Calculated properties

Compound	Space group	System	Method	Remark	Result	expt.
SrMg2Au2In	P-3m1, trigonal	-	r2SCAN	-	energy width ΔE of the hyperbolic window 0.00 eV; mean interband ε″ (800–2500 nm) 36	-
Ca3Sn2S7	P63, hexagonal	-	r2SCAN+rVV10	-	root-mean-square displacement of Ca along one axis at 298 K 0.114 Å; root-mean-square displacement of Sn along one axis at 298 K 0.104 Å; root-mean-square displacement of S along one axis at 298 K 0.112 Å	-
ML h-BN/TiS2 interface	-	-	r2SCAN+rVV10	-	unrelaxed interfacial cleavage energy 0.274 J m-2; monolayer–substrate separation 3.339 Å; contact work function 5.987 eV; E_vac(with sheet) − E_vac(without sheet) -0.222 eV	-
Ba2Ag3BiSb4	P-4m2, tetragonal	-	r2SCAN+rVV10	-	formation energy from the elements -0.5 eV atom⁻¹	-
Bi2S3	P-421c, tetragonal	-	r2SCAN	-	median optical transition energy 3.950 eV	-
LiAg2VSe4	I-42m, tetragonal	-	r2SCAN+rVV10	-	mh (∥ ab) 1.0 mₑ; effective hole mass along the crystallographic c axis 43 mₑ	-
IrPt5	Cmmm, orthorhombic	-	r2SCAN	-	real dielectric function ε1(633 nm) -25; ε″(633 nm) 25	-
FeNi	Pmma, orthorhombic	-	mBEEF	-	magnetization M 1.8 μB per atom	Fe0.5Ni0.5 (alloy, Fm-3m): saturation moment per atom 1.65 μB (magnetisation)
Sc3Co2IrSn3	P-62m, hexagonal	-	r2SCAN	-	bulk modulus 109 GPa	-
GeSiS3	P21/c	-	r2SCAN	-	computed minimum direct band gap 2.59 eV	-
monolayer phosphorene on Mo(110)	-	-	r2SCAN+rVV10 with HSE06 band edges	the sheet didn't stay whole; this method failed a lab check: a barrier's change between two contacts, against spectra	n-type barrier height 0.628 eV; p-type barrier height 0.889 eV	-
MgBeGeSiN4	Pc, monoclinic	-	DD-r2SCANH with spin-orbit coupling	-	computed bandgap 6.2 eV	-
La3NpO6Cl3	P63/m, hexagonal	-	r2SCAN+U	-	hull distance 0.0 meV atom⁻¹; density 6.43 g/cc	-
Ti2PdRh5	I4/mmm, tetragonal	-	PBEsol	-	formation energy from the elements -0.6 eV atom⁻¹	-
MgCr2B2	I4/mmm, tetragonal	without spin polarization	r2SCAN	-	bulk modulus 203 GPa	-
SrTiO3	R-3c, rhombohedral	-	TPSS	-	volume per atom 12 A^3/atom	SrTiO3 (Pm-3m): volume 11.91 Å³/atom (diffraction)
ordered Sr0.5Ca0.5Au2	P6/mmm, hexagonal	-	r2SCAN	-	unscreened Drude plasma frequency ħω_p 5.39 eV; lowest bare plasma energy over all polarisations 4.08 eV; lowest plasmon energy 7.90 eV; localized surface plasmon resonance quality factor −ε1/ε2 at 633 nm 0.40; opaque-surface solar absorptance α_sol 42 %; luminous transmittance of a 10 nm thick film 46 %	-
LiCaTmF6	P42nm	interstitial F	r2SCAN with HSE06 band edges	4f levels left out	charge-state transition level (1+/1−) referenced to the VBM 1.23 eV; charge-state transition level (1+/1−) under the CBM 8.02 eV	-
PrAuGe	P63mc, hexagonal	-	r2SCAN + SOC	The undoped crystal's own electrons and holes change the coefficient by 10 μV/K or more up to 10²¹ per cm³ at 300 K, up to 10²¹ at 600 K and up to 10²¹ at 900 K, and the second set's often at heavier doping and lower temperature too. Those values, of which some even have their sign reversed, hang on the overlap, and on giving electrons and holes the same relaxation time. r2SCAN can close a real gap. In the DFT code and without spin-orbit coupling, HSE06 gives these bands no gap	undoped Seebeck coefficient at 300 K in the density-of-states scattering model 33 uV/K; undoped Seebeck coefficient at 600 K in the density-of-states scattering model 75 uV/K; undoped Seebeck coefficient at 900 K in the density-of-states scattering model 79 uV/K	-
Fe3Ni20B6	Fm-3m	-	PBEsol	-	current-weighted carrier mean free path ℓ (300 K) 10 nm; conductivity spin polarization (σ_maj − σ_min)/(σ_maj + σ_min) 53 %	-
Mg2TiO4	P-3m1, trigonal	-	optB86b-vdW	-	volume per atom 11 A^3/atom	-
ordered Mg0.25Cd0.25Zn0.5Te	I-42m, tetragonal	V_{Cd}	HSE06	further charges may be stable	acceptor ionization energy (0/1−) 0.67 eV; charge-state transition level (0/1−) under the CBM 1.57 eV; charge-state transition level (1−/2−) referenced to the VBM 0.73 eV; charge-state transition level (1−/2−) under the CBM 1.51 eV	-
CdBiSb	P3m1, trigonal	-	r2SCAN+rVV10	-	ε2^inter(0.5 eV) 109; ε2^inter(0.75 eV) 120; ε2^inter(1 eV) 85; ε2^inter(1.25 eV) 49; ε2^inter(1.5 eV) 36; ε2^inter(2 eV) 24	-
CaIrO3	R-3	(0001) surface, 9.7 Å film	PBEsol	-	highest spin moment of any atom 0.486 μ_B	-